Q: What does r2SCAN+DMFT at 600 K with a fixed double counting, paramagnetic give for Co$_{6}$ZnAl (P4/mmm) (double counting: fixed, bands: r2scan, kelvin: 600)?
A: The PM-state E$_{gap}$ (DMFT) is 0.0 eV, the maximum single-axis long-lived local moment of the paramagnetic phase from DMFT is 1.17 μ_B and the largest unscreened (instantaneous) local moment along one axis within DMFT is 1.69 μ_B.

Q: What does r2SCAN+DMFT at 600 K with a fixed double counting, paramagnetic give for Co6PdPt (Fm-3m) (double counting: fixed, bands: r2scan, kelvin: 600)?
A: The PM-state E$_{gap}$ (DMFT) is 0.0 eV, the maximum single-axis long-lived local moment of the paramagnetic phase from DMFT is 0.76 μ_B and the largest unscreened (instantaneous) local moment along one axis within DMFT is 1.60 μ_B.

Q: What does r2SCAN+DMFT at 600 K with J = 0.38 eV and a fixed double counting, paramagnetic give for CrMnB$_{2}$ (Amm2) (j: 0.38, double counting: fixed, bands: r2scan, kelvin: 600)?
A: The PM-state E$_{gap}$ (DMFT) is 0.0 eV, the mass enhancement m*/m from DFT+DMFT is 1.42, the DMFT Sommerfeld coefficient C$_{el}$/T per formula unit is 13.9 mJ/(mol K²), the maximum single-axis long-lived local moment of the paramagnetic phase from DMFT is 0.47 μ_B and the largest unscreened (instantaneous) local moment along one axis within DMFT is 1.78 μ_B.

Q: What does PBEsol+DMFT at 600 K with a fixed double counting, paramagnetic give for FeSbTe (P2$_{1}$/c)?
A: The PM-state E$_{gap}$ (DMFT) is 0.0 eV, the mass enhancement m*/m from DFT+DMFT is 2.04, the DMFT Sommerfeld coefficient C$_{el}$/T per formula unit is 14.7 mJ/(mol K²), the DMFT instantaneous local magnetic moment is 1.765 μ_B and the local magnetic moment at long times in dynamical mean-field theory is 0.72 μ_B.

Task: estimate the r2SCAN+DMFT at 600 K with a fixed double counting, paramagnetic result for TiV$_{2}$Co$_{9}$ (P-3m1) (double counting: fixed, bands: r2scan, kelvin: 600).
Answer: PM-state E$_{gap}$ (DMFT) 0.0 eV, mass enhancement m*/m from DFT+DMFT 1.42, maximum single-axis long-lived local moment of the paramagnetic phase from DMFT 0.17 μ_B and largest unscreened (instantaneous) local moment along one axis within DMFT 1.82 μ_B

Q: What does r2SCAN+DMFT at 600 K with a fixed double counting, paramagnetic give for Ni3Ir8 (C2/m)?
A: The PM-state E$_{gap}$ (DMFT) is 0.0 eV, the mass enhancement m*/m from DFT+DMFT is 1.20, the DMFT Sommerfeld coefficient C$_{el}$/T per formula unit is 33.6 mJ/(mol K²), the largest unscreened (instantaneous) local moment along one axis within DMFT is 1.04 μ_B and the maximum single-axis long-lived local moment of the paramagnetic phase from DMFT is 0.18 μ_B.

Task: estimate the r2SCAN+DMFT at 600 K with a fixed double counting, paramagnetic result for VPd4Cu3 (Im-3m) (double counting: fixed, bands: r2scan, kelvin: 600).
Answer: PM-state E$_{gap}$ (DMFT) 0.0 eV, maximum single-axis long-lived local moment of the paramagnetic phase from DMFT 2.10 μ_B and largest unscreened (instantaneous) local moment along one axis within DMFT 2.55 μ_B

Task: estimate the r2SCAN+DMFT at 600 K with a fixed double counting, paramagnetic result for VGa (P4/mmm) (double counting: fixed, bands: r2scan, kelvin: 600).
Answer: PM-state E$_{gap}$ (DMFT) 0.0 eV, mass enhancement m*/m from DFT+DMFT 1.31, DMFT Sommerfeld coefficient C$_{el}$/T per formula unit 4.3 mJ/(mol K²), maximum single-axis long-lived local moment of the paramagnetic phase from DMFT 0.21 μ_B and largest unscreened (instantaneous) local moment along one axis within DMFT 1.77 μ_B
Experiment gives VGa (phase not stated) a band gap of 0 eV (a metal, no gap).

Task: estimate the r2SCAN+DMFT at 600 K with a fixed double counting, paramagnetic result for Al$_{2}$Ti$_{7}$O$_{15}$ (C2/m).
Answer: PM-state E$_{gap}$ (DMFT) 0.0 eV, DMFT instantaneous local magnetic moment 1.28 μ_B and local magnetic moment at long times in dynamical mean-field theory 0.41 μ_B

Task: estimate the PBEsol+DMFT at 600 K with a fixed double counting, paramagnetic result for TiFeGe (Pnma) (double counting: fixed, bands: pbesol, kelvin: 600).
Answer: PM-state E$_{gap}$ (DMFT) 0.0 eV, mass enhancement m*/m from DFT+DMFT 3.10, DMFT Sommerfeld coefficient C$_{el}$/T per formula unit 49.2 mJ/(mol K²), maximum single-axis long-lived local moment of the paramagnetic phase from DMFT 1.50 μ_B and largest unscreened (instantaneous) local moment along one axis within DMFT 2.14 μ_B

Task: estimate the PBEsol+DMFT at 600 K with a fixed double counting, paramagnetic result for LuNiGa2S5 (P3m1) (double counting: fixed, bands: pbesol, kelvin: 600).
Answer: PM-state E$_{gap}$ (DMFT) 0.0 eV, mass enhancement m*/m from DFT+DMFT 4.18, DMFT Sommerfeld coefficient C$_{el}$/T per formula unit 40.8 mJ/(mol K²), maximum single-axis long-lived local moment of the paramagnetic phase from DMFT 0.71 μ_B and largest unscreened (instantaneous) local moment along one axis within DMFT 1.05 μ_B

Q: What does PBEsol+DMFT at 600 K with a fixed double counting, paramagnetic give for Co$_{2}$Pd$_{3}$ (R-3m)?
A: The PM-state E$_{gap}$ (DMFT) is 0.0 eV, the mass enhancement m*/m from DFT+DMFT is 2.91, the DMFT Sommerfeld coefficient C$_{el}$/T per formula unit is 108.3 mJ/(mol K²), the DMFT instantaneous local magnetic moment is 1.89 μ_B and the local magnetic moment at long times in dynamical mean-field theory is 1.45 μ_B.

Q: What does r2SCAN+DMFT at 600 K with a fixed double counting, paramagnetic give for BaFe$_{2}$Ge$_{2}$ (I4/mmm) (double counting: fixed, bands: r2scan, kelvin: 600)?
A: The PM-state E$_{gap}$ (DMFT) is 0.0 eV, the maximum single-axis long-lived local moment of the paramagnetic phase from DMFT is 1.19 μ_B and the largest unscreened (instantaneous) local moment along one axis within DMFT is 2.09 μ_B.

Q: What does PBEsol+DMFT at 600 K with a fixed double counting, paramagnetic give for CoInGe (Pnma)?
A: The PM-state E$_{gap}$ (DMFT) is 0.0 eV, the mass enhancement m*/m from DFT+DMFT is 1.33, the DMFT Sommerfeld coefficient C$_{el}$/T per formula unit is 7.1 mJ/(mol K²), the largest unscreened (instantaneous) local moment along one axis within DMFT is 1.37 μ_B and the maximum single-axis long-lived local moment of the paramagnetic phase from DMFT is 0.16 μ_B.

Q: What does PBEsol+DMFT at 600 K with a fixed double counting, paramagnetic give for SrNi$_{2}$As$_{4}$ (Fddd)?
A: The PM-state E$_{gap}$ (DMFT) is 0.0 eV, the mass enhancement m*/m from DFT+DMFT is 1.23, the DMFT Sommerfeld coefficient C$_{el}$/T per formula unit is 7.9 mJ/(mol K²), the largest unscreened (instantaneous) local moment along one axis within DMFT is 0.98 μ_B and the maximum single-axis long-lived local moment of the paramagnetic phase from DMFT is 0.08 μ_B.

Q: What does r2SCAN+DMFT at 600 K with a fixed double counting, paramagnetic give for BaLaCoGa$_{6}$ (F-43m) (double counting: fixed, bands: r2scan, kelvin: 600)?
A: The PM-state E$_{gap}$ (DMFT) is 0.0 eV, the mass enhancement m*/m from DFT+DMFT is 1.22, the DMFT Sommerfeld coefficient C$_{el}$/T per formula unit is 16.3 mJ/(mol K²), the maximum single-axis long-lived local moment of the paramagnetic phase from DMFT is 0.32 μ_B and the largest unscreened (instantaneous) local moment along one axis within DMFT is 1.46 μ_B.

Task: estimate the r2SCAN+DMFT at 600 K with a fixed double counting, paramagnetic result for MnCo$_{3}$Ga$_{2}$ (Cmmm).
Answer: PM-state E$_{gap}$ (DMFT) 0.0 eV, largest unscreened (instantaneous) local moment along one axis within DMFT 3.59 μ_B and local magnetic moment at long times in dynamical mean-field theory 3.40 μ_B

Q: What does PBEsol+DMFT at 600 K with a fixed double counting, paramagnetic give for Heusler Co$_{2}$MnGe?
A: The PM-state E$_{gap}$ (DMFT) is 0.0 eV, the largest unscreened (instantaneous) local moment along one axis within DMFT is 3.58 μ_B and the maximum single-axis long-lived local moment of the paramagnetic phase from DMFT is 3.40 μ_B.
In the lab, it shows a band gap of 0 eV (L21 Heusler, metallic, no gap).

Task: estimate the r2SCAN+DMFT at 600 K with a fixed double counting, paramagnetic result for BaPt$_{2}$As$_{2}$ (P4/nmm) (double counting: fixed, bands: r2scan, kelvin: 600).
Answer: PM-state E$_{gap}$ (DMFT) 0.0 eV, mass enhancement m*/m from DFT+DMFT 1.04, DMFT Sommerfeld coefficient C$_{el}$/T per formula unit 6.8 mJ/(mol K²), maximum single-axis long-lived local moment of the paramagnetic phase from DMFT 0.05 μ_B and largest unscreened (instantaneous) local moment along one axis within DMFT 0.91 μ_B

Task: estimate the PBEsol+DMFT at 600 K with a fixed double counting, paramagnetic result for VNiAl (Cmcm).
Answer: PM-state E$_{gap}$ (DMFT) 0.0 eV, mass enhancement m*/m from DFT+DMFT 1.31, DMFT Sommerfeld coefficient C$_{el}$/T per formula unit 7.9 mJ/(mol K²), largest unscreened (instantaneous) local moment along one axis within DMFT 1.90 μ_B and maximum single-axis long-lived local moment of the paramagnetic phase from DMFT 0.30 μ_B

Q: What does PBEsol+DMFT at 600 K with a fixed double counting, paramagnetic give for Ti$_{3}$Mo$_{13}$ (Amm2)?
A: The PM-state E$_{gap}$ (DMFT) is 0.0 eV, the mass enhancement m*/m from DFT+DMFT is 1.10, the DMFT Sommerfeld coefficient C$_{el}$/T per formula unit is 24.0 mJ/(mol K²), the largest unscreened (instantaneous) local moment along one axis within DMFT is 1.75 μ_B and the maximum single-axis long-lived local moment of the paramagnetic phase from DMFT is 0.10 μ_B.

Q: What does r2SCAN+DMFT at 600 K with a fixed double counting, paramagnetic give for TiMn$_{2}$ Laves phase (double counting: fixed, kelvin: 600)?
A: The PM-state E$_{gap}$ (DMFT) is 0.0 eV.

Task: estimate the PBEsol+DMFT at 600 K with a fixed double counting, paramagnetic result for Ti$_{4}$Mo$_{2}$Fe$_{7}$ (R-3m) (double counting: fixed, bands: pbesol, kelvin: 600).
Answer: PM-state E$_{gap}$ (DMFT) 0.0 eV, mass enhancement m*/m from DFT+DMFT 1.88, DMFT Sommerfeld coefficient C$_{el}$/T per formula unit 115.2 mJ/(mol K²), maximum single-axis long-lived local moment of the paramagnetic phase from DMFT 0.80 μ_B and largest unscreened (instantaneous) local moment along one axis within DMFT 1.97 μ_B

Q: What does r2SCAN+DMFT at 600 K with a fixed double counting, paramagnetic give for LaRu$_{4}$Sb$_{12}$ (Im-3)?
A: The PM-state E$_{gap}$ (DMFT) is 0.0 eV, the mass enhancement m*/m from DFT+DMFT is 1.04 and the DMFT instantaneous local magnetic moment is 1.379 μ_B.
As measured, it has a band gap of 0 eV (filled skutterudite, a metal, no gap).